compound & space group & system & method & remark & highest phonon wavenumber at q = 0 (without LO–TO splitting) [cm-1] & lab value \\
\hline
Y2ScInN4 & Cmmm & -1.2% biaxial strain in the (001) plane & PBEsol & without LO-TO splitting & 629 & - \\
BaP$_8$ & P-1 & - & r2SCAN & without LO-TO splitting & 492 & - \\
cubic trihafnium tetranitride & I-43d & - & r2SCAN & without LO-TO splitting & 703 & - \\
Ga$_4$As$_3$Bi & Amm2 & - & PET-OMAD-S (machine-learned potential) & without LO-TO splitting & 247 & - \\
barium dioxide & Cmcm & -1.2% [010] uniaxial strain & GAM & doubtful: it relaxed to a cell whose proportions differ from the given one's by over 8%; without LO-TO splitting & 833 & unstrained BaO2 (I4/mmm): highest zone-centre phonon 843 cm⁻¹ (powder, Raman) \\
CsRbCd$_2$As$_2$ & P-3m1 & - & r2SCAN & without LO-TO splitting & 190 & - \\
Ti$_3$Pd$_5$ & P4/mmm & under biaxial strain of -0.8% in the (110) plane & PET-MAD-S 1.6 (machine-learned potential) & without LO-TO splitting & 241 & - \\
Ag$_3$CuCl$_4$ & I-42m & under biaxial strain of +3.6% in the (100) plane, other dimensions fixed & GFN1-xTB (tight binding) & without LO-TO splitting & 224 & - \\